At the DFT-PBEsol level, Li4AgAu3Se4 (space group C2/m) shows a volume of 21.2 A^3/atom.
According to PET-OMat-S+D3(BJ) (machine-learned potential), C6Cl2N2S4 (space group P21/c, no. 14) ((001) biaxial strain, ε = +2.4%) (remark: doubtful: it relaxed to a cell whose proportions differ from the given one's by over 8%) has a volume of 17.2 A^3/atom. Measurements on unstrained C6Cl2N2S4 (P21/c) find a volume of 16.90 Å³/atom (293 K, diffraction).
According to DFT-PBEsol, Na6Ga2As3P (space group Cm) has a volume of 23.8 A^3/atom.
At the PET-OMat-S (machine-learned potential) level, Sc2Ni11AuIn2 (space group I4/mmm) shows a volume of 13.3 A^3/atom.
According to r2SCAN+rVV10, NiSi2Sb (space group P4/nmm, no. 129) has a volume of 16.5 A^3/atom.
At the PET-OMat-S (machine-learned potential) level, Ce2Se2BrCl (space group P-4m2, no. 115) (uniaxially strained by +1% along [001]) shows a volume of 26.3 A^3/atom.
According to MACE-MPA-0 (machine-learned potential), IrRuEuGe2 (space group F222, no. 22) has a volume of 19.1 A^3/atom.
At the DFT-r2SCAN level, Mn4Ta5Ti (space group P4/mmm, no. 123) shows a volume of 14.8 A^3/atom.
According to r2SCAN+U, Ba2Mn2F11 (space group P32) has a volume of 14.7 A^3/atom.
According to DFT-r2SCAN, ordered inverse spinel zinc orthostannate (space group P4122, no. 91) (spin-paired calculation) has a volume of 11.6 A^3/atom.
According to r2SCAN+U+rVV10, RuNiCsBr6 (space group P312, no. 149) has a volume of 33.4 A^3/atom.
According to DFT-r2SCAN, AuAgNi6 (space group P4/mmm, no. 123) (spin-paired calculation) has a volume of 12.1 A^3/atom.
According to DFT-r2SCAN, V3NiGa4 (space group Pmn21) has a volume of 13.9 A^3/atom.
According to r2SCAN+rVV10, MnCeRbSe3 (space group Cmcm, no. 63) has a volume of 30.5 A^3/atom.
At the DFT-r2SCAN level, CuRhSe4 (space group C2/m) shows a volume of 19.7 A^3/atom.
At the DFT-r2SCAN level, FeSc3C3 (space group Cmcm, no. 63) shows a volume of 13.1 A^3/atom.
According to DFT-r2SCAN, KPuMo2O8 (space group P-3m1) has a volume of 19.3 A^3/atom.
At the DFT-r2SCAN level, ZrNpAgS4 (space group Imma, no. 74) shows a volume of 24.3 A^3/atom.
According to DFT-r2SCAN, AlSbO3 (space group R-3) has a volume of 14.8 A^3/atom.
At the PET-MAD-S 1.6 (machine-learned potential) level, pyrite-type PtP2 (space group Pa-3) shows a volume of 15.7 A^3/atom. When it is measured, the volume is 15.40 Å³/atom (diffraction).
According to PET-OMat-S (machine-learned potential), Pt2RhTa3 (space group P4/mmm, no. 123) has a volume of 16.2 A^3/atom.
At the r2SCAN+rVV10 level, PuCePBr2 (space group P3m1, no. 156) shows a volume of 29.2 A^3/atom.
At the DFT-HSE06 level, BiLaCaSrO6 (space group Pc, no. 7) shows a volume of 14.8 A^3/atom.
At the PET-OMat-S (machine-learned potential) level, AgPt4 (space group C2/m, no. 12) shows a volume of 15.9 A^3/atom.
At the DFT-HSE06 level, Tl2Li2STeSe2 (space group P1, no. 1) shows a volume of 27.8 A^3/atom.
According to DFT-r2SCAN, InZn2Sc (space group Amm2, no. 38) has a volume of 18.4 A^3/atom.
According to DFT-r2SCAN, graphane (CH) (space group P-3m1, no. 164) has a volume of 6.8 A^3/atom.
According to MACE-MPA-0 (machine-learned potential), CoGa3Zr8 (space group P422, no. 89) has a volume of 19.9 A^3/atom.
At the r2SCAN+rVV10 level, BaAuGeTe3 (space group P21/m) shows a volume of 31.1 A^3/atom.
At the DFT-r2SCAN level, Ag3Ti (space group Fm-3m, no. 225) shows a volume of 16.9 A^3/atom.
According to DFT-r2SCAN, Rh2SrGe (space group Cmcm, no. 63) has a volume of 19.8 A^3/atom.
According to PET-OMAD-S (machine-learned potential), Nb3HfO8 (space group R-3m, no. 166) ((0001) biaxial strain, ε = -1%) has a volume of 10.1 A^3/atom.